First-principles data

Compound & Space group & Case & Functional & Remark & Result & measured \\
\hline
NbVW6 & P4/mmm & - & r2SCAN & - & G 126 GPa; Young's modulus 329 GPa; Poisson ratio 0.31; mass density 16.4 g cm⁻³; bulk modulus B 286 GPa; universal elastic anisotropy index 0.13 & - \\
orthorhombic InRh$_{2}$Si & Pnma & (101) facet & r2SCAN & - & surface energy σ 1.25 J/m2 & - \\
cubic Zn$_{4}$P$_{6}$N$_{12}$S & I$\bar{4}$3m & sulfur on the zinc site (SZn) & DD-RSH-CAM & - & (0/-) charge transition level above the VBM 3.10 eV; (0/-) charge transition level below the CBM 3.74 eV; (-/2-) charge transition level above the VBM 3.50 eV; (-/2-) charge transition level below the CBM 3.35 eV & - \\
LuAl(BO3)2 & R-3 & - & r2SCAN & - & effective hole mass parallel to the ab plane 2.3 m0; m$_{h}$* (∥ c) 20 m0 & - \\
tetragonal AlIr$_{3}$V$_{2}$ & P4/mmm & - & r2SCAN & - & G 141 GPa; Young's modulus 358 GPa; Poisson ratio 0.27; mass density 14.3 g cm⁻³; bulk modulus B 262 GPa; universal elastic anisotropy index 0.39 & - \\
rhombohedral As$_{2}$Te$_{2}$Se & R$\bar{3}$m & - & r2SCAN+rVV10 & - & average on-site force constant of As 70 N/m; average on-site force constant of Te 82 N/m; average on-site force constant of Se 65 N/m & - \\
hexagonal NpF$_{3}$ (neptunium trifluoride) & P6$_{3}$/mmc & - & r2SCAN+U & - & energy separation between the spin-up and spin-down valence band maxima 4.13 eV; opposite-spin conduction band edge above the CBM 0.87 eV & - \\
cubic Co$_{2}$LiSi & Fm$\bar{3}$m & - & AM05 & - & min. optical phonon freq. at Γ (imag. as negative) 260.9 cm⁻¹ & - \\
cubic AlCo$_{3}$ & Fm$\bar{3}$m & - & AM05 & - & magnetic moment 0.94 μB per atom & - \\
tetragonal Sn$_{2}$Pd$_{4}$Ca & I4/mcm & - & r2SCAN & metallic, and in good metals electrons carry most of the heat & Pugh's ratio B/G 4.80; v$_{l}$ 4.15 km/s; speed of sound (transverse waves) 1.68 km/s; average sound speed v$_{avg}$ 1.90 km/s; Debye temperature 210 K; minimum lattice thermal conductivity 0.58 W/m-K & - \\
tetragonal Zn$_{2}$BeMg$_{2}$Te$_{5}$ & I$\bar{4}$m2 & uniaxially strained by -0.8% along [110] & r2SCAN & - & atomic volume 29.2 Å3/atom & - \\
BiOBr on Bi2Te3 & - & - & r2SCAN+rVV10 & - & interfacial binding energy (E$_{b}$) 11.77 meV/Å²; interlayer distance 3.588 Å & - \\
CsCl-type CdTm & Pm$\bar{3}$m & - & r2SCAN+D3 & - & orientation-averaged shear modulus G 34.2 GPa; isotropic modulus of elasticity E 88.1 GPa; isotropic Poisson ratio ν 0.289; elastic modulus C$_{11}$ 92.3 GPa; elastic modulus C$_{12}$ 58.4 GPa; elastic modulus C$_{13}$ 58.4 GPa & - \\
orthorhombic silver chromate & - & - & r2SCAN+D4 & - & unit cell dimension a 9.979 Å; unit-cell parameter b 6.923 Å; c lattice constant 5.458 Å & a = 10.063, b = 7.029, c = 5.54 Å (on the paper's own axes) \\
rhombohedral NbSe$_{2}$H & R3m & - & r2SCAN+D3(BJ) & - & mass density 6.228 g cm⁻³; mean nearest-neighbour distance 2.305 Å; unit cell dimension a 3.418 Å; c lattice constant 19.91 Å; average distance between Se and its 6 nearest neighbours 2.639 Å & - \\
hexagonal Co$_{2}$LaGe & P6$_{3}$/mmc & - & r2SCAN & - & Re ε$_{r}$ at 633 nm wavelength -4.2; imaginary relative permittivity (2nk) at 633 nm 17 & - \\